DFT results

| compound | symmetry | case | theory | remark | result | experiment |
|---|---|---|---|---|---|---|
| Ca₂InO₆Os | P2₁/c, #14 | - | DFT (r2SCAN) | - | elastic tensor component C44 83.5 GPa; elastic tensor component C55 64.6 GPa; elastic tensor component C66 81.2 GPa; elastic tensor component C15 -2.8 GPa; elastic tensor component C25 4.5 GPa; elastic tensor component C35 -4.6 GPa | - |
| Ag₃Sc | Pm3̄n, #223 | - | DFT (r2SCAN) | - | zz component of the Sc electric-field-gradient tensor in its principal axis system 0.00 ×10²¹ V/m²; zz component of the Ag electric-field-gradient tensor in its principal axis system -6.77 ×10²¹ V/m²; EFG asymmetry (Ag) 0.00 | - |
| FeO₆PdPt₂ | Cmmm, #65 | at 600 K | r2SCAN+U | - | a-axis κ_ph within one 100 nm crystallite 7.0 W/m-K; b-axis κ_ph within one 100 nm crystallite 6.3 W/m-K; lattice thermal conductivity κ_L of an individual 100 nm crystallite along the c axis 13 W/m-K | - |
| HfZrMoZn | P4mm | - | DFT (r2SCAN) | - | unscreened plasma energy of the conduction electrons 4.77 eV; smallest principal Drude plasma energy ħω_p 4.05 eV; lowest plasmon frequency 17.67 eV; solar absorptance at zero transmittance 44 %; light transmittance τ_v of a 10 nm layer 26 %; width of the hyperbolic region 0.00 eV | - |
| La4AuBr5 | C2/m | - | r2SCAN+rVV10 | - | La–Au nearest-neighbor distance 2.94 Å; La–Br nearest-neighbor distance 3.05 Å | - |
| amorphous In2O3 | - | Mn on In's site, mean over sites | DFT (r2SCAN) | the same calculation in HSE06 failed its lab check; a learned potential made the glass; only 3 of 6 sites gave a value | trap level E_t − E_v (-/0) 2.18 eV | - |
| Ba₂CaPd₄Sb₃ | P4̄m2, #115 | - | r2SCAN+rVV10 | - | unscreened plasma energy of the conduction electrons 3.13 eV; smallest principal Drude plasma energy ħω_p 2.36 eV; lowest plasmon frequency 11.99 eV; solar absorptance at zero transmittance 54 %; light transmittance τ_v of a 10 nm layer 46 %; width of the hyperbolic region 0.00 eV | - |
| C₁₀H₁₀CoI | Cmcm, #63 | - | r2SCAN+rVV10 | - | convex hull distance ΔE_hull 163 meV atom⁻¹; cohesive energy per atom 4.86 eV/atom; mass density 2.22 g/cm³; ΔH_f (incl. SOC) 0.000 eV/atom | - |
| AgAu₂F₈K | I4̄, #82 | - | DFT (r2SCAN) | - | heat of formation -1.58 eV/atom | - |
| NbV₆W₅ | Immm, #71 | - | DFT (r2SCAN) | - | computed energy band gap 0.00 eV | - |
| KC6O3NH2Cl2 | P-1 | K migration by the vacancy mechanism, charge: 1, path: the easiest | r2SCAN+rVV10 on a learned potential's paths | - | migration barrier 0.42 eV | - |
| tantalum triselenide | P2₁/m, #11 | n-type conduction | HSE06 with spin–orbit coupling | - | Seebeck coefficient at 600 K and a carrier concentration of 1e+18 cm⁻³ 16 μV/K; Seebeck coefficient at 600 K and a carrier concentration of 1e+19 cm⁻³ 12 μV/K; Seebeck coefficient at 600 K and a carrier concentration of 1e+20 cm⁻³ -31 μV/K; Seebeck coefficient at 600 K and a carrier concentration of 1e+21 cm⁻³ -16 μV/K | - |
| Au₅BiMg₄ | P4/mmm, #123 | - | DFT (r2SCAN) | - | density of states at the Fermi level 0.29 per eV per atom | - |
| Co₂FeGe | P4/mmm, #123 | - | DFT (r2SCAN) | - | μ_Co 1.59 Bohr magnetons; μ_Fe 3.14 Bohr magnetons | Co2FeGe (Fm-3m): ordered moment 2.56 μB (for Fe, 5 K, powder neutron diffraction) |
| Au₄Ga₂Sn | Cmmm, #65 | - | DFT (r2SCAN) | - | tin 5s occupation number per atom 1.7; Sn 5s-band center vs. E_F (occupied states) -6.41 eV; tin 5p occupation number per atom 2.3; Sn 5p-band center vs. E_F (occupied states) -3.53 eV | - |
| AsCd₂P₃Si₂ | C2, #5 | Li replacing Cd, in the growth that favours it most | r2SCAN with HSE06 band edges | - | defect formation energy ΔH_D,q (q = 0, E_F = E_V) 1.14 eV; defect formation energy ΔH_D,q (q = -1, E_F = E_V) 1.17 eV | - |
| OTeV | Pmmn, #59 | - | r2SCAN+rVV10 | metallic, and in good metals electrons carry most of the heat | Pugh's ratio B/G 1.90; longitudinal sound velocity v_L 3.86 km/s; sound velocity v_T (shear mode) 2.15 km/s; mean sound speed 2.39 km/s; T_D 274 K; minimum lattice thermal conductivity κ_min 0.67 W/m-K | - |
| Sc4HfGa5 | P4/mmm | - | DFT (r2SCAN) | - | L* 75; a* value -1; b* coordinate in CIELAB colour space -1; CIE 1976 a,b chroma 2 | - |
| CuLaMgS₃ | P2₁/m, #11 | - | DFT (r2SCAN) | - | effective mass of electrons at an angle of 5° to the crystallographic a axis 0.40 mₑ; effective electron mass in the b direction 0.52 mₑ; electron effective mass along a direction 5° from the reciprocal axis c* 1.4 mₑ | - |
| Co3RuAl2 | Cm | - | PET-OMat-S (machine-learned potential) | without LO-TO splitting | highest optical phonon frequency at Γ 366 cm-1 | - |
| sodium hexafluorostannate | P3̄1m, #162 | - | MS-B86bl | - | computed widest DOS gap near the Fermi level E_F 6.039 eV; computed gap between the highest occupied and lowest unoccupied levels 6.039 eV | - |
| AgBiCa₂S₄ | Fmm2, #42 | H at an interstitial site, in the growth that favours it most | r2SCAN with HSE06 band edges | - | ΔH_f (E_F = E_VBM + E_g/2) 1.10 eV | - |
| BaCu₂F₂S₂Sr | P4mm, #99 | - | DFT (PBEsol) | - | heat of formation -2.11 eV/atom | - |
| CaGaO2Br | C2/m | - | r2SCAN shifted to the HSE06 gap | - | long-wavelength refractive index 1.84; clamped-ion dielectric permittivity ε(∞) 3.39; n(589 nm) 1.87; optical anisotropy Δn in the long-wavelength limit 0.042; birefringence at 589 nm 0.043; reciprocal dispersive power 39 | - |
| CdGaNO | Pca2₁, #29 | C replacing O, in equilibrium with the phases into which the crystal would decompose | r2SCAN with HSE06 band edges | further charges may be stable | defect formation energy ΔH_D,q (q = +2, E_F = E_V) 1.58 eV; defect formation energy ΔH_D,q (q = 0, E_F = E_V) 4.71 eV; defect formation energy ΔH_D,q (q = -1, E_F = E_V) 6.19 eV; defect formation energy ΔH_D,q (q = -2, E_F = E_V) 8.30 eV | - |
| dinickel boride | P6₃/mmc, #194 | - | DFT (PBEsol) | - | volume 9.0 Å3/atom | Ni2B (I4/mcm): volume 8.82 Å³/atom (diffraction) |
| Cu2Zn4Al | Cmmm | - | DFT (r2SCAN) | - | zz component of the Cu electric-field-gradient tensor in its principal axis system -2.51 ×10²¹ V/m²; EFG asymmetry (Cu) 0.54; unsigned quadrupole coupling constant (QCC) of Cu 13.4 MHz; highest NQR transition frequency for Cu 7.00 MHz; zz component of the Al electric-field-gradient tensor in its principal axis system 1.29 ×10²¹ V/m²; EFG asymmetry (Al) 0.29 | - |
| Ga₂Sn₂Sr | I4/mmm, #139 | - | DFT (r2SCAN) | - | elastic tensor component C11 60.7 GPa; elastic tensor component C12 58.5 GPa; elastic tensor component C13 30.5 GPa; elastic tensor component C33 85.9 GPa; elastic tensor component C44 26.7 GPa; elastic tensor component C66 4.6 GPa | - |
| Al₉BaNi₂ | P6/mmm, #191 | - | DFT (r2SCAN) | - | phonon energy ħω below which 50% of the resistivity ρ(77 K) arises 13 meV | - |
| MgTe₂Zn | Pna2₁, #33 | - | hybrid DFT (HSE06) | - | volume 31.4 Å3/atom | - |
| InLaZn₃ | Cmme, #67 | - | DFT (r2SCAN) | - | computed energy band gap 0.00 eV | - |
| CaHAsO₄·H₂O | Pbcn, #60 | Cl replacing O, site 8d at 0.11 0.01 0.66, in the growth that favours it most | r2SCAN+rVV10 with HSE06 band edges | - | defect formation energy ΔH_D,q (q = +1, E_F = E_V) -1.95 eV; defect formation energy ΔH_D,q (q = 0, E_F = E_V) 2.65 eV; defect formation energy ΔH_D,q (q = -1, E_F = E_V) 5.82 eV | - |